Calculations on zincblende MgSe (space group F-43m, cubic) with a thermal average over PBEsol's bands (fitted to HSE06's, with spin-orbit coupling) yield a hole conductivity effective mass (HSE06 bands) of 1.378 m_0.
With r²SCAN, we obtain for NiSnSb2 (space group Immm, orthorhombic) a mean atomic volume of 23.9 Å³ per atom.
With GGA-PBEsol, we obtain for LaSi2 (space group P6/mmm) an average DOS within approximately ±0.4 eV of the Fermi level of 0.630 states/eV per atom, a directionally averaged bare plasma frequency of 6.098 eV, an in-plane Drude plasma frequency of 6.676 eV, a c-axis Drude plasma frequency of 4.737 eV, a product of resistivity and electron mean free path, averaged over directions of 8.571 10⁻¹⁶ Ω m² and an in-plane ρ_0 × λ (⊥ c) of 7.369 10⁻¹⁶ Ω m².
Calculations on Ca(BF4)F (space group C2/c, monoclinic) with r²SCAN (remark: elastically unstable) yield an elastic stiffness constant C46 of -1.1 GPa.
Calculations on TiV5Cr2 (space group I4/mmm, tetragonal) with GGA-PBEsol yield an average DOS within approximately ±0.2 eV of the Fermi level of 1.540 states/eV per atom, a shear modulus (VRH average) of 37.32 GPa, a modulus of elasticity (Hill average) of 105.4 GPa, an elastic stiffness constant C11 of 300.3 GPa, an elastic stiffness constant C12 of 151.2 GPa and an elastic stiffness constant C13 of 149.0 GPa.
Calculations on Ag2GeTe3 (space group Cmc2_1, orthorhombic) with r²SCAN+rVV10 and r²SCAN yield a mean optical dielectric constant of 13.60.
With r²SCAN with HSE06 band edges, we obtain for a lithium atom occupying a zinc lattice site (Li_Zn) in columbite-type ZnV2O6 a number of unpaired electrons in the 0 charge state of 1 and a number of unpaired electrons in the -1 charge state of 0.00.
With HSE, we obtain for antisite selenium on the cadmium sublattice (Se_Cd) in Cd2ZnSe3 (space group Imm2, orthorhombic) an ε(+/2+) − E_v of 0.08 eV, an E_c − ε(+/2+) of 1.63 eV, an ε(0/+) − E_v of 0.43 eV and an E_c − ε(0/+) of 1.28 eV.
Calculations on Zr7Pt3 (space group P63mc) with r²SCAN yield a resistivity × MFP, worst axis of 33.3 ×10⁻¹⁶ Ω m².
Calculations on As_i migration in diamond-cubic Si (q = -1) with r²SCAN yield an E_m (3D) of 0.61 eV.
With PBEsol+DMFT, we obtain for Ta6NiPt (space group Pm-3, cubic) a maximum PM-phase persistent d-shell moment of 0.083 μ_B, a largest instantaneous d-shell magnetic moment of 1.088 μ_B and a mass enhancement m*/m of 1.050.
Calculations on ZnFeAlO4 (space group Imma, orthorhombic) with GW (G0W0@r²SCAN) yield a calculated band gap E_g of 3.08 eV.
Calculations on electrons in vacancy-ordered double perovskite Rb2SnBr6 (space group Fm-3m) with r²SCAN + spin-orbit coupling yield a Seebeck coefficient (1e+18 cm⁻³ doping, 900 K) of -504 uV/K, a Seebeck coefficient (1e+19 cm⁻³ doping, 900 K) of -308 uV/K and a Seebeck coefficient (1e+20 cm⁻³ doping, 900 K) of -134 uV/K.
Calculations on Mg3AlGaSe6 (space group R3m, rhombohedral) (+1.5% uniaxial deformation along [1-100]) with PET-OMAD-S+D3(BJ) (machine-learned potential) yield a strain-induced change in total energy of 0.681 meV/atom and a uniaxial normal stress (compression negative) of 0.645 GPa.
With r²SCAN, we obtain for ZrSn2 (space group P6_222, hexagonal) (remark: metallic, and in good metals electrons carry most of the heat) a K/μ of 1.49, a longitudinal elastic wave velocity (v_l) of 4.81 km/s, a transverse wave speed c_T of 2.86 km/s, an average sound speed v_avg of 3.17 km/s, a Debye characteristic temperature of 333 K and a lower limit of lattice thermal conductivity of 0.73 W m⁻¹ K⁻¹.
With r²SCAN, we obtain for ThRh2 (space group P6_3/mmc, hexagonal) (remark: metallic, and in good metals electrons carry most of the heat) a Wiedemann–Franz electronic thermal conductivity at 300 K of 15 W m⁻¹ K⁻¹, a K/μ of 4.95, a longitudinal elastic wave velocity (v_l) of 3.93 km/s, a transverse wave speed c_T of 1.57 km/s, an average sound speed v_avg of 1.77 km/s, a Debye characteristic temperature of 198 K and a lower limit of lattice thermal conductivity of 0.55 W m⁻¹ K⁻¹.
With r²SCAN, we obtain for Hf2Fe3Co (space group R-3m) a volume-normalized absorption cross section of a small nanosphere in water (400–700 nm) of 12 μm²/μm³ and a volume-normalized absorption cross section of a small nanosphere in water (700–1350 nm) of 3.6 μm²/μm³.
Calculations on amorphous B66Al24Ba10 oxide with r²SCAN+rVV10 (remark: a learned potential made the glass) yield a v_L of 4.80 km/s and a transverse sound speed c_T of 2.64 km/s.
In the lab, Bi2O2Se (I4/mmm) shows a formation enthalpy of -438 kJ/mol (at 298 K, from decomposition pressures). Calculations on Bi2O2Se (space group I4/mmm, tetragonal) with HSE06, corrected for spin-orbit coupling yield a ΔH_f of -0.72 eV atom⁻¹.
With r²SCAN, we obtain for ZrCuSiAs-type LaMnAsO (space group P4/nmm, tetragonal) (300 K) a 50% thermal conductivity accumulation frequency at 100 nm grain size of 81 cm⁻¹ and a 90% thermal conductivity accumulation frequency at 100 nm grain size of 320 cm⁻¹.
Calculations on P63/mmc V2AlC(0001) on Pm-3n Mo3Si(100) with r²SCAN+rVV10 yield an ideal work of separation (W_sep) of 5.20 J/m^2, a shortest nearest-neighbour distance across the interface of 2.52 angstrom and a contact potential difference Φ(V2AlC) − Φ(Mo3Si) of 0.183 eV.
With r²SCAN, we obtain for BaPdGa (space group P2_13, cubic) a net spin moment of 0.00 μB/atom.
With r²SCAN, we obtain for ScMg3Rh3 (space group Cmmm, orthorhombic) a bare conduction-electron plasma energy E_p of 4.73 eV, a minimum principal-axis bare plasma energy ħω_p,min of 4.64 eV, a Q_LSP (−ε′/ε″) at 633 nm of 0.07, an α_s (opaque sample) of 43 %, a visible light transmittance of a 10 nm film of 29 % and a spectral width of the indefinite-permittivity range of 0.00 eV.
With r²SCAN with HSE06's shift, we obtain for amorphous Ta71Ti23Ba6 oxide (remark: a learned potential made the glass) a calculated optical band gap (Tauc) of 4.471 eV and a refractive index at 633 nm of 2.103.
With r²SCAN, we obtain for orthorhombic In2W3O12 an In 5s electron count per atom (filled states) of 0.4, a mean energy of the filled indium 5s states measured from the valence band edge of -5.38 eV, an In 5p electron count per atom (filled states) of 0.6, a mean energy of the filled indium 5p states measured from the valence band edge of -3.63 eV, a W 5d electron count per atom (filled states) of 3.2 and a mean energy of the filled tungsten 5d states measured from the valence band edge of -3.25 eV.
Calculations on the (311) C15b YMgNi4 surface (Ni termination above Y and, on the other side, Mg termination above 3 Ni) with r²SCAN yield a mean surface excess energy per unit area of 1.81 J/m^2 and an average tensile surface stress (τ_11 + τ_22)/2 of 1.7 N/m.
With r²SCAN, we obtain for MgTaNi2 (space group P4/mmm) a DOS(E_F) of 0.65 per eV per atom.
With r²SCAN, we obtain for CaYCu2Si2 (space group P-3m1, trigonal) a modulus of rigidity of 50.4 GPa, an elastic modulus of 126 GPa, a transverse contraction ratio of 0.25, a D_calc of 4.46 g/cm³, an incompressibility K of 79.2 GPa and a universal elastic anisotropy (A_U) of 0.21.
Calculations on Mn4Co3CuZn8 (space group Fmmm, orthorhombic) with PBEsol+DMFT yield a maximum PM-phase persistent d-shell moment of 3.117 μ_B and a largest instantaneous d-shell magnetic moment of 3.324 μ_B.
Calculations on Cu3Ag (space group C2/m, monoclinic) with r²SCAN yield a compression modulus of 139 GPa.
Calculations on Cs2AuCl (space group Cmcm, orthorhombic) with r²SCAN+rVV10 yield a Cs 5p electron count per atom (filled states) of 6.0, a mean energy of the filled cesium 5p states measured from the valence band edge of -9.51 eV, an Au 5d electron count per atom (filled states) of 9.9, a mean energy of the filled gold 5d states measured from the valence band edge of -3.13 eV, a Cl 3p electron count per atom (filled states) of 5.8 and a mean energy of the filled chlorine 3p states measured from the valence band edge of -3.99 eV.
Calculations on ReOs3 (space group P6_3/mmc, hexagonal) with r²SCAN yield a NN Re–Os separation of 2.68 angstrom.